Simulation summary

r2SCAN, quasi-harmonic to first order, at constant pressure, with the electrons' part, if any run on cubic La3Ga5O12 (Ia-3d) finished: C_P (r²SCAN, T = 300 K) = 396 J/(mol K)
r2SCAN, quasi-harmonic to first order, at constant pressure, with the electrons' part, if any run on monoclinic Cs4MgBi2 (P21/c) finished: C_P (r²SCAN, T = 300 K) = 178.5 J/(mol K)
r2SCAN, quasi-harmonic to first order, at constant pressure, with the electrons' part, if any run on CaZrO2 (P63/mmc) finished: C_P (r²SCAN, T = 300 K) = 82.0 J/(mol K)
r2SCAN, quasi-harmonic to first order, at constant pressure, with the electrons' part, if any run on calcite-type InBO3 (R-3c) finished: C_P (r²SCAN, T = 300 K) = 80.0 J/(mol K)
r2SCAN, quasi-harmonic to first order, at constant pressure, with the electrons' part, if any run on AlB2-type MnB2 (P6/mmm) finished: C_P (r²SCAN, T = 300 K) = 48.9 J/(mol K) [observed: heat capacity = 53.6 J/(mol K) (hexagonal, 298.15 K)]
r2SCAN, quasi-harmonic to first order, at constant pressure, with the electrons' part, if any run on tetragonal Mn6Sn2CN (P4/mmm) finished: C_P (r²SCAN, T = 300 K) = 227 J/(mol K)
r2SCAN, quasi-harmonic to first order, at constant pressure, with the electrons' part, if any run on Cu2MnAl Heusler alloy finished: C_P (r²SCAN, T = 300 K) = 95.6 J/(mol K)
r2SCAN, quasi-harmonic to first order, at constant pressure, with the electrons' part, if any run on Lu2MoO6 (P2/c) finished: C_P (r²SCAN, T = 300 K) = 173.7 J/(mol K)
r2SCAN, quasi-harmonic to first order, at constant pressure, with the electrons' part, if any run on Hf3SnO8 (P1) finished: C_P (r²SCAN, T = 300 K) = 228 J/(mol K)
r2SCAN, quasi-harmonic to first order, at constant pressure, with the electrons' part, if any run on D03 FeCo3 finished: C_P (r²SCAN, T = 300 K) = 94.8 J/(mol K)
r2SCAN+rVV10, quasi-harmonic to first order, at constant pressure, with the electrons' part, if any run on trigonal La2YO3 (P-3m1) finished: C_P (r²SCAN, T = 300 K) = 136.2 J/(mol K)
r2SCAN+rVV10, quasi-harmonic to first order, at constant pressure, with the electrons' part, if any run on chalcopyrite CdSiAs2 finished: C_P (r²SCAN, T = 300 K) = 91.2 J/(mol K)
r2SCAN, quasi-harmonic to first order, at constant pressure, with the electrons' part, if any run on monoclinic LuMoO4 (C2/c) finished: C_P (r²SCAN, T = 300 K) = 116.4 J/(mol K)
r2SCAN, quasi-harmonic to first order, at constant pressure, with the electrons' part, if any run on trigonal Li3Ag2F4 (P3m1) finished: C_P (r²SCAN, T = 300 K) = 193.5 J/(mol K)
r2SCAN+rVV10, quasi-harmonic to first order, at constant pressure, with the electrons' part, if any run on monoclinic CuAlTeSe (Cc) finished: C_P (r²SCAN, T = 300 K) = 93.6 J/(mol K)
r2SCAN, quasi-harmonic to first order, at constant pressure, with the electrons' part, if any run on HfZr7 (P-6m2) finished: C_P (r²SCAN, T = 300 K) = 199.2 J/(mol K)
r2SCAN, quasi-harmonic to first order, at constant pressure, with the electrons' part, if any run on trigonal MgZn4S5 (P3m1) finished: C_P (r²SCAN, T = 300 K) = 225 J/(mol K)
r2SCAN, quasi-harmonic to first order, at constant pressure, with the electrons' part, if any run on MnAg4 (I4/m) finished: C_P (r²SCAN, T = 300 K) = 127.5 J/(mol K)
r2SCAN, quasi-harmonic to first order, at constant pressure, with the electrons' part, if any run on monoclinic La2Al2Ge3 (C2/m) finished: C_P (r²SCAN, T = 300 K) = 169.4 J/(mol K)
r2SCAN, quasi-harmonic to first order, at constant pressure, with the electrons' part, if any run on C40 TiSi2 (P6222) finished: C_P (r²SCAN, T = 300 K) = 66.3 J/(mol K) [observed: Ti0.33333Si0.66667 (alloy, Fddd): heat capacity = 22 J/(mol K) (298.15 K, differential scanning calorimetry)]
r2SCAN, quasi-harmonic to first order, at constant pressure, with the electrons' part, if any run on trigonal Hf4Sn2CN (P-3m1) finished: C_P (r²SCAN, T = 300 K) = 180.0 J/(mol K)
r2SCAN, quasi-harmonic to first order, at constant pressure, with the electrons' part, if any run on orthorhombic HfO2 (Pbcn) finished: C_P (r²SCAN, T = 300 K) = 57.6 J/(mol K) [observed: HfO2 (phase not stated): heat capacity = 60.25 J/(mol K) (298.15 K)]
r2SCAN, quasi-harmonic to first order, at constant pressure, with the electrons' part, if any run on tetragonal spinel Cu2GeO4 finished: C_P (r²SCAN, T = 300 K) = 132.3 J/(mol K)
r2SCAN, quasi-harmonic to first order, at constant pressure, with the electrons' part, if any run on orthorhombic TiNiAs2 (Pnma) finished: C_P (r²SCAN, T = 300 K) = 96.0 J/(mol K)
r2SCAN, quasi-harmonic to first order, at constant pressure, with the electrons' part, if any run on Ga2TeS2 (I41md) finished: C_P (r²SCAN, T = 300 K) = 114.5 J/(mol K)
r2SCAN, quasi-harmonic to first order, at constant pressure, with the electrons' part, if any run on pyrite-type MnSe2 finished: C_P (r²SCAN, T = 300 K) = 72.6 J/(mol K)
r2SCAN, quasi-harmonic to first order, at constant pressure, with the electrons' part, if any run on ErGaO3 (P63cm) finished: C_P (r²SCAN, T = 300 K) = 98.5 J/(mol K)
r2SCAN, quasi-harmonic to first order, at constant pressure, with the electrons' part, if any run on sphalerite (ZnS) finished: C_P (r²SCAN, T = 300 K) = 45.2 J/(mol K) [observed: heat capacity = 46 J/(mol K) (sphalerite)]
r2SCAN, quasi-harmonic to first order, at constant pressure, with the electrons' part, if any run on monoclinic Ca3TeO6 (P21/c) finished: C_P (r²SCAN, T = 300 K) = 197 J/(mol K)
r2SCAN, quasi-harmonic to first order, at constant pressure, with the electrons' part, if any run on tetragonal CsN3 finished: C_P (r²SCAN, T = 300 K) = 78.0 J/(mol K)
r2SCAN, quasi-harmonic to first order, at constant pressure, with the electrons' part, if any run on FeB-type HfSi (Pnma) finished: C_P (r²SCAN, T = 300 K) = 44.8 J/(mol K)
r2SCAN, quasi-harmonic to first order, at constant pressure, with the electrons' part, if any run on orthorhombic V2P (Pnma) finished: C_P (r²SCAN, T = 300 K) = 66.6 J/(mol K)